Computed values

Ag2 Cl8 Sb1 Sr1 in P2/m; r2SCAN+rVV10; ΔE_hull 79 meV per atom; cohesive energy per atom 3.10 eV atom⁻¹; total DOS at the Fermi energy 0.25 per eV per atom; unenhanced Sommerfeld coefficient γ 7.1 mJ/(mol K²); crystallographic density D_x 3.68 g/cm3; ΔE_f with SOC -1.296 eV atom⁻¹
Ag1 Cu4 Ga3 Y2 in P-4m2; r²SCAN; ΔE_hull 56 meV per atom; cohesive energy per atom 3.89 eV atom⁻¹; total DOS at the Fermi energy 0.55 per eV per atom; unenhanced Sommerfeld coefficient γ 12.9 mJ/(mol K²); crystallographic density D_x 7.22 g/cm3
Ge3 Ni1 Y1 in I4mm; r²SCAN; ΔE_hull 111 meV per atom; cohesive energy per atom 4.58 eV atom⁻¹; total DOS at the Fermi energy 0.20 per eV per atom; unenhanced Sommerfeld coefficient γ 2.30 mJ/(mol K²); crystallographic density D_x 6.83 g/cm3; vs experiment: Ge3 Ni1 Y1 (Cmmm): Sommerfeld coefficient = 3.6 mJ/(mol K²) (from the heat capacity, on a single crystal)
Ac4 Ir2 S1 in R-3m; r2SCAN+rVV10; ΔE_hull 0.0 meV per atom; cohesive energy per atom 5.94 eV atom⁻¹; total DOS at the Fermi energy 0.15 per eV per atom; unenhanced Sommerfeld coefficient γ 2.38 mJ/(mol K²); crystallographic density D_x 9.65 g/cm3; ΔE_f with SOC -1.100 eV atom⁻¹
NbPdS2 in P63/mmc; r²SCAN; ΔE_hull 50 meV per atom; cohesive energy per atom 5.03 eV atom⁻¹; total DOS at the Fermi energy 0.45 per eV per atom; unenhanced Sommerfeld coefficient γ 4.28 mJ/(mol K²); crystallographic density D_x 6.09 g/cm3
La3 S2 Se1 in P-3m1; r2SCAN+rVV10; ΔE_hull 3 meV per atom; cohesive energy per atom 5.99 eV atom⁻¹; total DOS at the Fermi energy 0.58 per eV per atom; unenhanced Sommerfeld coefficient γ 8.16 mJ/(mol K²); crystallographic density D_x 5.92 g/cm3
Ti2Pd2Cu3 in C2/m; r²SCAN; ΔE_hull 60 meV per atom; cohesive energy per atom 4.51 eV atom⁻¹; total DOS at the Fermi energy 0.52 per eV per atom; unenhanced Sommerfeld coefficient γ 8.61 mJ/(mol K²); crystallographic density D_x 8.60 g/cm3
DyRuSi in Pnma; r²SCAN; ΔE_hull 7 meV per atom; total DOS at the Fermi energy 0.75 per eV per atom; unenhanced Sommerfeld coefficient γ 5.28 mJ/(mol K²); crystallographic density D_x 9.12 g/cm3
Ir5 Mn1 Ti4 in P4/mmm; r²SCAN; ΔE_hull 55 meV per atom; cohesive energy per atom 6.59 eV atom⁻¹; total DOS at the Fermi energy 0.74 per eV per atom; unenhanced Sommerfeld coefficient γ 17.5 mJ/(mol K²); crystallographic density D_x 13.54 g/cm3; ΔE_f with SOC -0.821 eV atom⁻¹
Cu4 Ga2 Li3 in P-3m1; r²SCAN; ΔE_hull 24 meV per atom; cohesive energy per atom 3.07 eV atom⁻¹; total DOS at the Fermi energy 0.28 per eV per atom; unenhanced Sommerfeld coefficient γ 5.94 mJ/(mol K²); crystallographic density D_x 6.09 g/cm3
Al5 Pd2 in C2/c; r²SCAN; ΔE_hull 43 meV per atom; cohesive energy per atom 4.27 eV atom⁻¹; total DOS at the Fermi energy 0.21 per eV per atom; unenhanced Sommerfeld coefficient γ 3.43 mJ/(mol K²); crystallographic density D_x 5.20 g/cm3
V5Zn2C3 in R-3m; r²SCAN; ΔE_hull 16 meV per atom; cohesive energy per atom 5.39 eV atom⁻¹; total DOS at the Fermi energy 0.48 per eV per atom; unenhanced Sommerfeld coefficient γ 11.4 mJ/(mol K²); crystallographic density D_x 6.21 g/cm3